Calculations on Sc substituting for Y in Y3Rh2NiIn3 in P31m (1 in 9) with r²SCAN yield an average DOS within approximately ±0.4 eV of the Fermi level of 0.615 states/eV per atom.

With GGA-PBEsol, we obtain for NaYO2 in P63/mmc a softest optical mode frequency at q = 0 (negative if unstable) of 37.21 1/cm, an average electronic part of the relative permittivity of 3.623, a long-wavelength refractive index n_∞ averaged over polarisation directions of 1.903 and a double refraction (n_e − n_o) of -0.232.

With r2SCAN+U, we obtain for cobalt hydroxybromide (Co2(OH)3Br) in No. 12 a 1D u_rms(Co) at 298 K of 0.096 angstrom, a 1D u_rms(O) at 298 K of 0.101 angstrom, a 1D u_rms(H) at 298 K of 0.168 angstrom and a 1D u_rms(Br) at 298 K of 0.107 angstrom.

Calculations on Au2Ge2BiSb in No. 6 (+1% uniaxial strain along [001]) with HSE06 (remark: doubtful: it relaxed to a cell whose proportions differ from the given one's by over 8%) yield a mean atomic volume of 22.8 Å³ per atom.

With r²SCAN, we obtain for In2Cu2La in No. 139 a La 5d orbital occupancy per atom of 2.1, an occupied La 5d band center relative to the Fermi level of -1.97 eV, a La 4f orbital occupancy per atom of 0.1, an occupied La 4f band center relative to the Fermi level of -1.49 eV, a Cu 3d orbital occupancy per atom of 9.7 and an occupied Cu 3d band center relative to the Fermi level of -2.98 eV.

Calculations on magnesium zirconium trioxide (MgZrO3) in No. 148 with r²SCAN yield an energy above the convex hull of 70 meV per atom, a cohesive energy of 6.55 eV per atom and a D_calc of 4.68 g cm⁻³.

With r²SCAN, we obtain for MoSi2-type Al2Os a mean atomic volume of 13.8 Å³ per atom.

With r²SCAN, we obtain for ZnPd5P in No. 123 a stiffness coefficient c11 of 239 GPa, a stiffness coefficient c12 of 165 GPa, a stiffness coefficient c13 of 131 GPa, a stiffness coefficient c33 of 247 GPa, a stiffness coefficient c44 of 58.8 GPa and a stiffness coefficient c66 of 102 GPa.

Calculations on SnNb4C2Sb in No. 187 with r²SCAN yield a bare conduction-electron plasma energy E_p of 4.93 eV, a smallest principal Drude plasma energy ħω_p of 3.94 eV, a lowest-energy plasmon of 18.90 eV, a −ε_1/ε_2 at 633 nm of 0.15, a solar absorptivity of the opaque material of 40 % and a daylight transmission at 10 nm thickness of 26 %.

Calculations on Mo_Mg in beta-magnesium molybdate (site 4i at 0.2 0 0.36) with r2SCAN with HSE06 band edges yield a transition level ε(3+/2+) measured from the VBM of 1.24 eV, a transition level ε(3+/2+) measured down from the CBM of 3.95 eV, a transition level ε(2+/+) measured from the VBM of 2.23 eV and a transition level ε(2+/+) measured down from the CBM of 2.97 eV.

With GGA-PBEsol, we obtain for SnHfO3 in R3m an average electronic part of the relative permittivity of 5.823, an isotropic average of the lattice thermal conductivity tensor at 300 K of 4.862 W/m-K, a 300 K lattice thermal conductivity (LTC) transverse to the c axis of 5.272 W/m-K, a c-axis lattice thermal conductivity at 300 K of 4.040 W/m-K, an isotropic average of the lattice thermal conductivity tensor at 300 K in the absence of isotopic disorder of 4.896 W/m-K and a long-wavelength refractive index n_∞ averaged over polarisation directions of 2.413.

Calculations on the (11-2) facet of CdCu2GeSeS3 in No. 8 (Cu termination above S, from the bulk band edges) with r²SCAN yield a surface ionization potential (IP) of 5.19 eV.

Calculations on non-crystalline Zr0.1667Si0.1667O0.6667 with r2SCAN+rVV10 (remark: a learned potential made the glass) yield a glass-limit thermal conductivity at 300 K from Cahill's formula of 1.0 W/m-K, a Cahill minimum lattice thermal conductivity κ_min at high temperature of 1.1 W/m-K, a longitudinal sound velocity of 5.43 km/s and a shear sound velocity of 3.05 km/s.

With r2SCAN+rVV10 with HSE06 band edges, we obtain for I4/mmm Ba2ZrS4(001) with a Fm-3m LiCl(100) overlayer, lattice match 2 a valence band offset (LiCl relative to Ba2ZrS4) of -2.43 eV and a conduction band offset (LiCl relative to Ba2ZrS4) of 4.10 eV.

With r2SCAN+U, we obtain for CrCoF6 in No. 2 an effective valence band density of states (300 K) of 6.7e+20 per cm³, an energy offset ΔE to the next same-spin valence band of 0.02 eV and an energy separation between the spin-up and spin-down valence-band maxima of 1.61 eV.

Calculations on ZrRb2Cl8 in No. 12 with r2SCAN + spin-orbit coupling yield a bandgap (r2SCAN, SOC included) of 3.07 eV.

Calculations on the (011) surface of Fe3V2O8(AsO4) in Cmcm with r2SCAN+U yield a surface energy γ of 1.06 J m-2.

Calculations on GaB2N2Sb in No. 156 with rVV10 yield a mean atomic volume of 13.2 Å³ per atom.

In experiments on unstrained GaPO4 (P3121), the electronic permittivity is 2.57 (optical). In experiments on unstrained GaPO4 (cristobalite type), the refractive index is 1.56 (at 589 nm). Calculations on GaPO4 in Cmcm (on the lattice of GaVO4) with GGA-PBEsol yield a softest optical mode frequency at q = 0 (negative if unstable) of -82.01 1/cm, an average electronic part of the relative permittivity of 3.479 and a long-wavelength refractive index n_∞ averaged over polarisation directions of 1.865.

Calculations on monolayer MoSi2N4 on WSi2(110) with r2SCAN+rVV10 yield a rigid work of separation of 0.392 J m-2, an interface distance d of 3.509 angstrom, a WF of the contact of 4.335 eV and a vacuum level shift on adding the 2D layer of -0.437 eV.

Calculations on Va_Lu^{0} in lanthanum lutetium oxide (LaLuO3) in No. 62 (Lu-rich) with r²SCAN yield a formation energy before relaxation of 15.33 eV and a change in total magnetic moment of 1 μB.

Calculations on CsAuBr6 in P-1 with r2SCAN+rVV10 yield a first-order pressure coefficient of the electronic gap of -22.4 meV/GPa, a computed ∂E_g/∂(ln V) of 0.25 eV, a computed dE_g^dir/d ln V of 0.82 eV and a bulk modulus (K) of 11.3 GPa.

Calculations on TiMg3BaN4 in No. 8 with r²SCAN yield a rigidity modulus of 70 GPa and a modulus of elasticity in tension of 174 GPa.

Calculations on PmKTe4 in No. 125 with r2SCAN+rVV10 yield a CBM effective mass of 0.54 m₀.

With r²SCAN, we obtain for the (100) facet of Al4AuPdCa2 in No. 38 (a half-occupied layer of Al termination above CaAu) a work function φ of 3.67 eV.

With r²SCAN, we obtain for the (0001) facet of Zn3Ag2Y in No. 191 (a half-occupied layer of Zn termination above YAg2) an outward relaxation of surface Zn atoms relative to the slab center of -0.28 angstrom.

Calculations on Zn3Hg2S2Te3 in No. 160 (-3% uniaxial strain along [1-100]) with N12 yield a mean atomic volume of 26.9 Å³ per atom.

Calculations on Bi12GeO20 in I23 (at 300 K) with r²SCAN yield a phononic part of the thermal conductivity of 0.96 W/m-K, an isotope-pure lattice thermal conductivity (LTC) of 0.96 W/m-K, a polycrystalline lattice thermal conductivity (100 nm grain size) of 0.89 W/m-K, a phonon thermal diffusivity of 0.44 mm²/s, a C_V per unit volume of 2.16 MJ/(m³ K) and a heat-capacity-weighted anharmonic phonon linewidth as a percentage of frequency of 5.8.

With vdW-DF2, we obtain for InKS2 in No. 15 a lattice parameter along the a axis of 11.348 angstrom, a cell length b of 11.346 angstrom, a unit cell dimension c of 15.294 angstrom and a ∠(a, c) of 100.89 °.

Calculations on BaTa6O16 in Amm2 with r²SCAN yield a hole effective mass along [100] of 1.3 m₀, a hole effective mass along c of 3.5 m₀ and a m*_h,b of 12 m₀.

With r²SCAN, we obtain for Ni6GeTe2 in No. 107 a Ni 3d orbital occupancy per atom of 8.9, an occupied Ni 3d band center relative to the Fermi level of -2.02 eV, a Ge 4s orbital occupancy per atom of 1.5, an occupied Ge 4s band center relative to the Fermi level of -10.15 eV, a Ge 4p orbital occupancy per atom of 3.2 and an occupied Ge 4p band center relative to the Fermi level of -4.89 eV.

With r2SCAN+rVV10, we obtain for the (0001) facet of antarcticite (CaCl2·6H2O) (3 H termination above 3 O and, on the other side, Cl termination above 3 H) a surface energy averaged over both terminations of 0.34 J m-2, an offset of occupied surface levels above the VB edge of 1.22 eV and an azimuthally averaged mean surface stress (tensile > 0) of 0.2 N/m.